Calculated properties

At the HSE06 level, intermetallic Ti₇Mo (P4/mmm, No. 123) shows an enthalpy of formation of 0.11 eV per atom.
According to r²SCAN, intermetallic Y₂Fe₃Co (R3̄m, No. 166) has a L* of 79, a colour parameter a* of 1, a CIELAB yellow-blue coordinate b* of 4 and a C* value in CIELAB color space of 4.
According to HSE06, Al₃₁BBa₁₆O₆₄ (P1, No. 1) has a computed fundamental gap including spin–orbit effects of 5.65 eV.
At the r²SCAN+rVV10 with HSE06 band edges level, S on the O site (SO) in F₂OPt (Pca2₁, No. 29) (at the chemical potentials of the host's decomposition phases) shows a formation energy with the Fermi level at midgap of 3.50 eV.
At the r²SCAN level, intermetallic Sc₄Ir₂Cu (R3̄m, No. 166) shows a Sc 3d projected DOS at the Fermi level (states/eV per Sc atom) of 0.65, an Ir 5d projected DOS at the Fermi level (states/eV per Ir atom) of 0.13 and a Cu 3d projected DOS at the Fermi level (states/eV per Cu atom) of 0.095.
According to r²SCAN+rVV10, P213 ZrOS(110) on P63/mmc MoS2(0001) has a work of separation of 0.283 J m⁻², a minimum interfacial distance of 3.11 Å and a dipole-induced potential shift at the interface of 0.297 eV.
At the PET-OMat-S (machine-learned potential) level, Sb substituting for P (next to 1 Al, 2 Ga and 1 In) in InGa4Al3P8 (P-42m) (1 in 16) shows a ΔE_sub of 1.10 eV.
According to r²SCAN with the coupling to phonons, CGaTi₂ MAX phase (P6₃/mmc, No. 194) has a r2SCAN electronic specific heat coefficient γ, including any spin-orbit correction of 3.62 mJ/(mol K²).
At the r²SCAN level, the lanthanum tin oxide La₃SnO₆ (Cmc2₁, No. 36) shows a L* of 39, a colour parameter a* of 3, a CIELAB yellow-blue coordinate b* of -6 and a C* value in CIELAB color space of 7.
According to r²SCAN, the hafnium oxide Hf₃O₅ (Cc, No. 9) (remark: the magnetic order is undecided) has a magnetic moment per atom of 0.04 μ_B/atom.
At the r²SCAN level, intermetallic FeRu₄Ir₃ (Pmn2₁, No. 31) shows a DOS at EF with SOC of 0.78 per eV per atom and a cohesive energy with SOC of 6.08 eV per atom.
At the HSE06 level, a Cu antisite on the Sr site (CuSr) in strontium copper scandium sulfide SrCuScS₃ (Cmcm, No. 63) shows an acceptor ionization energy (0/-) of 0.03 eV and an Ec − ε(0/-) of 1.86 eV.
According to r²SCAN+rVV10, the (101) surface plane of vanadium fluoride VF₅ (Pnma, No. 62) (outermost layer 3 F, subsurface V (out of VF), 2 F, 2 F, F (out of VF), VF₂ and F, from the bulk band edges) has a surface ionization potential of 10.48 eV.
According to rev-vdW-DF2, rhombohedral Bi₂Se₃ (R3̄m, No. 166) (uniaxially strained by +3% along [11̄00], zero transverse strain) has an elastic strain energy of 6.253 meV/atom and a uniaxial stress (tension positive) of 2.281 GPa.
According to r²SCAN+rVV10, intermetallic SrBi₃ (Pm3̄m, No. 221) has a DOS at EF with SOC of 0.46 per eV per atom.
According to HSE06+D3(BJ), 2H-Se₂Ta (uniaxially strained by +1.6% along [11̄00], zero transverse strain) has a lowest Γ-point phonon frequency excluding acoustic modes (imaginary reported as negative) of 20.96 cm⁻¹.
According to DD-RSH-CAM with spin-orbit coupling, the barium silver hafnium selenide Ba₂Ag₂HfSe₅ (C2/m, No. 12) has a computed Eg^dir − Eg (DD-RSH-CAM) of 0.43 eV.
At the r²SCAN+rVV10 level, the titanium vanadium telluride TiV₂Te₆ (C2/m, No. 12) shows a G-modulus of 18.2 GPa, an elastic modulus (E) of 46.5 GPa, a ν of 0.28, a density of 6.43 g/cm³, a modulus of hydrostatic compression of 33.2 GPa and a universal anisotropy index A^U of 0.86.
According to r²SCAN, 2H-Se₂W (+3.38% [112̄0]/[11̄00] shear strain) has a computed VBM–CBM gap of 1.13 eV. In experiments on unstrained Se2W (2H, P63/mmc), the band gap is 1.2 eV.
According to HSE06, Ba2BiInSe5 (Cmc21) has an enthalpy of formation of -1.37 eV per atom.
At the r²SCAN level, Y2PdPt4Ga3 (P-4m2) shows a ħω_p (intraband, unscreened) of 4.05 eV, a lowest of the three principal unscreened plasma energies of 3.28 eV, a lowest plasmon energy of 13.36 eV, a localised surface plasmon Q factor (−ε1/ε2) for 633 nm light of 0.29, a solar absorptance of an opaque sample of 40 % and a T_lum (film thickness 10 nm) of 32 %.
At the GGA-PBEsol level, In5Ga2PSb6 (R3m) shows a bulk modulus of 47 GPa.
According to r²SCAN, B₂Rh₅Sc₂Si (P4/mbm, No. 127) has a B 2p orbital occupancy per atom of 2.5 and an EF-referenced center of mass of the occupied B 2p partial DOS of -4.69 eV.
At the r²SCAN+rVV10 level, the thallium copper ruthenium chloride TlCuRuCl₆ (P2₁, No. 4) shows a magnetic moment per atom of 0.22 μ_B/atom.
According to r²SCAN+rVV10, Cs2NpTe3 (Cmcm) has an E_coh per atom of 3.53 eV per atom, a density of 5.24 g/cm³ and a ΔEf with SOC of -1.180 eV per atom.
According to r²SCAN+rVV10, HfNb₂Se₂Te₄ (P3m1, No. 156) has a Hf 5d orbital occupancy per atom of 2.7, a Nb 4d orbital occupancy per atom of 4.3, an EF-referenced center of mass of the occupied Nb 4d partial DOS of -2.28 eV, a Te 5s orbital occupancy per atom of 1.8, an EF-referenced center of mass of the occupied Te 5s partial DOS of -11.02 eV and a Te 5p orbital occupancy per atom of 4.2.
At the r²SCAN+rVV10 level, a (111)-oriented AlCl₄I₃ surface (Pmn2₁, No. 31) shows a surface energy γ of 0.10 J m⁻².
At the r²SCAN level, intermetallic Au₂HfGa (I4/mmm, No. 139) shows a Ga 4p orbital occupancy per atom of 2.6 and an EF-referenced center of mass of the occupied Ga 4p partial DOS of -3.82 eV.
According to r²SCAN, the strontium indium rhodium oxide Sr₃InRhO₆ (R3̄c, No. 167) has an ε∞ of 4.52, an ionic permittivity of 8.17, a refraction index of 2.13, a birefringence δ of 0.234, a reflectivity below the band gap of 0.130 and an electronic part of the polarisability (αel) of 19.7 Å³ per formula unit.
According to r²SCAN, Sr2ZnSn3 (Pmm2) has a computed VBM–CBM gap of 0.00 eV.
At the r²SCAN level, the zirconium palladium telluride ZrPd₉Te₂ (P4/mmm, No. 123) shows an electric field gradient (EFG) Vzz at zirconium nuclei of 1.01 ×10²¹ V/m², an EFG asymmetry (Zr) of 0.00, an absolute value of eQV_zz/h at the zirconium nucleus of 4.29 MHz, a max. NQR freq. (Zr) of 1.29 MHz, an electric field gradient (EFG) Vzz at tellurium nuclei of 1.47 ×10²¹ V/m² and an EFG asymmetry (Te) of 0.00.
At the r²SCAN with HSE06 band edges level, a N antisite on the Sn site (NSn) in γ-N₄Sn₃ (8a site at x = 0.12, y = 0.12, z = 0.12, in equilibrium with the competing phases the host would decompose into) (remark: further charges may be stable) shows a ΔEf(q = +1) with the Fermi energy at the VBM of 4.27 eV, a ΔEf(q = 0) with the Fermi energy at the VBM of 5.90 eV and a ΔEf(q = -1) with the Fermi energy at the VBM of 8.01 eV.